Calculated properties

- M-TaYO4 in C2/c: r²SCAN rate of change of the top mode's frequency with pressure 2.9 cm-1/GPa, mode Grüneisen parameter γ of the highest optical phonon 0.56, minimum of −∂ln ω_i/∂ln V over modes with ω_i ≥ 50 cm-1 -0.45, bulk modulus 161 GPa
- CuAsTe in Pnma: r²SCAN rate of change of the top mode's frequency with pressure 6.0 cm-1/GPa, mode Grüneisen parameter γ of the highest optical phonon 1.46, minimum of −∂ln ω_i/∂ln V over modes with ω_i ≥ 50 cm-1 -1.1, bulk modulus 60 GPa
- CoHfP in Pnma: r²SCAN rate of change of the top mode's frequency with pressure 2.8 cm-1/GPa, mode Grüneisen parameter γ of the highest optical phonon 1.51, minimum of −∂ln ω_i/∂ln V over modes with ω_i ≥ 50 cm-1 1.5, bulk modulus 219 GPa
- clinopyroxene CoCaGe2O6: r2SCAN+U rate of change of the top mode's frequency with pressure 3.3 cm-1/GPa, mode Grüneisen parameter γ of the highest optical phonon 0.41, minimum of −∂ln ω_i/∂ln V over modes with ω_i ≥ 50 cm-1 0.0, bulk modulus 105 GPa
- monoclinic VInO4 in C2/m: r²SCAN rate of change of the top mode's frequency with pressure 5.8 cm-1/GPa, mode Grüneisen parameter γ of the highest optical phonon 0.79, minimum of −∂ln ω_i/∂ln V over modes with ω_i ≥ 50 cm-1 -12.3, bulk modulus 132 GPa; vs experiment: VInO4 (CrVO4-type, Cmcm): bulk modulus 69 GPa
- InMoO4 in Cmmm: r2SCAN+U rate of change of the top mode's frequency with pressure 5.5 cm-1/GPa, mode Grüneisen parameter γ of the highest optical phonon 1.42, minimum of −∂ln ω_i/∂ln V over modes with ω_i ≥ 50 cm-1 -6.5, bulk modulus 205 GPa
- 3R-MoTe2: r2SCAN+rVV10 rate of change of the top mode's frequency with pressure 1.4 cm-1/GPa, mode Grüneisen parameter γ of the highest optical phonon 0.15, minimum of −∂ln ω_i/∂ln V over modes with ω_i ≥ 50 cm-1 0.15, bulk modulus 32 GPa; vs experiment: MoTe2 (P63/mmc): bulk modulus 39.41 GPa (powder, synchrotron X-ray diffraction in a diamond anvil cell)
- ZrHfO4 in P-4m2: r²SCAN rate of change of the top mode's frequency with pressure 3.2 cm-1/GPa, mode Grüneisen parameter γ of the highest optical phonon 0.90, minimum of −∂ln ω_i/∂ln V over modes with ω_i ≥ 50 cm-1 -1.59, bulk modulus 188 GPa